Simulation summary

monoclinic ScWN3 [P2_1/m, no. 11], O-on-N substitution, 2e (0.21, 0.25, 0.61), μ_i from equilibrium with the host's decomposition phases / r2SCAN with HSE06 band edges / defect formation energy E^f for a mid-gap Fermi level -0.05 eV
monoclinic potassium metaphosphate [P2_1/c, no. 14], N-on-O substitution, crystallographic site 4e, x/a = 0.16, y/b = 0.04, z/c = 0.14 / r2SCAN with HSE06 band edges / PL FWHM (300 K, electron capture, initial charge 0) 0.81 eV
NiGa in contact with BeTe (001) / DFT (r2SCAN) / interfacial energy σ 0.92 J m-2
tetragonal CrIr2Zn [P4/mmm, no. 123] / DFT (r2SCAN) (remark: metallic, and in good metals electrons carry most of the heat) / B/G 2.12 / longitudinal sound velocity v_L 4.99 km s⁻¹ / shear sound velocity 2.68 km s⁻¹ / average sound speed v_avg 2.99 km s⁻¹ / T_D 374 K / lower limit of lattice thermal conductivity 1.0 W/m-K
orthorhombic Ca3In2Sn3 [Cmcm, no. 63] / DFT (r2SCAN) / Sn 5p PDOS per atom integrated over occupied states 3.3 / normalized first moment of the occupied Sn 5p projected density of states about E_F -2.49 eV
monoclinic ordered MnBr1.5Cl0.5 [C2/m, no. 12] / r2SCAN+U+rVV10 / electron effective mass along b 1.1 m0 / electron effective mass m_e* along the c direction 1.3 m0
monoclinic TlFeSe2 [C2/m, no. 12] / r2SCAN+rVV10 / distance to the convex hull 0.0 meV/atom / cohesive energy E_c 3.63 eV atom⁻¹ / crystallographic density D_x 6.70 g/cm3 / formation enthalpy with spin-orbit coupling -0.427 eV atom⁻¹
tetragonal Zr4TiCo [P4/mcc, no. 124] / DFT (r2SCAN) / partial DOS of Zr 4d states at E_F per eV and Zr atom 0.94 / partial DOS of Ti 3d states at E_F per eV and Ti atom 0.86 / partial DOS of Co 3d states at E_F per eV and Co atom 0.42
rhombohedral Cu9S5 / DFT (r2SCAN) / atomic volume 15 Å³/atom; vs experiment: volume 15.33 Å³/atom (diffraction)
rhombohedral Ge3SbO4F3 [R3, no. 146] / rev-vdW-DF2 / ΔE_f -1.6 eV atom⁻¹
triclinic PaSe2BrCl [P-1, no. 2] / hybrid DFT (HSE06) / theoretical bandgap 2.0 eV
TlSrUCl6 [P-31c] / r2SCAN+U / atomic volume 35 Å³/atom
Fr2NaAlAs2 [Ibam] / r2SCAN+rVV10 / main component V_zz of the EFG tensor at Fr -8.76 ×10²¹ V/m² / asymmetry parameter η of the Fr EFG tensor 0.52 / main component V_zz of the EFG tensor at Na 1.25 ×10²¹ V/m² / asymmetry parameter η of the Na EFG tensor 0.50 / abs(C_Q) for Na 3.14 MHz / highest zero-field quadrupole resonance frequency of the Na nuclei 1.63 MHz
trigonal Y2MgZn6 [P-3m1, no. 164] / DFT (r2SCAN) / volume-normalised absorption cross-section of a small spherical particle in water over 400–700 nm 22 μm²/μm³ / volume-normalised absorption cross-section of a small spherical particle in water over 700–1350 nm 3.4 μm²/μm³
monoclinic ordered MgGeSb0.5AsP0.5 [C2, no. 5] / mTASK (remark: doubtful) / CBM effective mass 0.37 m0
monoclinic bismuth disulfide [C2/m, no. 12] / hybrid DFT (HSE06) / theoretical min. direct gap 1.91 eV
Cs2RbGaOS2 [P21/c], (001) surface / DFT (r2SCAN) / E_surf 0.2 J m-2
rhombohedral Hf2AuP [R-3m, no. 166] / DFT (r2SCAN) / atomic volume 19 Å³/atom
monoclinic W3Al2Si4 [C2, no. 5] / DFT (r2SCAN) / K_0 215 GPa
triclinic Bi12PdTa2WO28 [P1, no. 1], (001) surface plane / DFT (r2SCAN) / E_surf 0.6 J m-2
CsCl-type VFe / DFT (r2SCAN) / interband contribution to ε_2 at 0.5 eV 39 / interband contribution to ε_2 at 0.75 eV 23 / interband contribution to ε_2 at 1 eV 17 / interband contribution to ε_2 at 1.25 eV 27 / interband contribution to ε_2 at 1.5 eV 22 / interband contribution to ε_2 at 2 eV 16
CaZn2P2 [P-3m1] / DFT (r2SCAN) / dν/dP of the highest-wavenumber mode 4.8 cm-1/GPa / Gruneisen parameter of the highest phonon mode 1.17 / minimum Grüneisen coefficient of vibrational modes with wavenumbers of at least 50 cm-1 1.0 / K 74 GPa
trigonal ScKTe2 [P-3m1, no. 164] / DFT (PBEsol) (remark: doubtful) / static dielectric constant κ 17
TaAu2 [I4/mmm] / hybrid DFT (HSE06) / N(E) within ~0.2 eV of E_F 0.475 states/eV per atom / average v_F 5.139 10⁵ m/s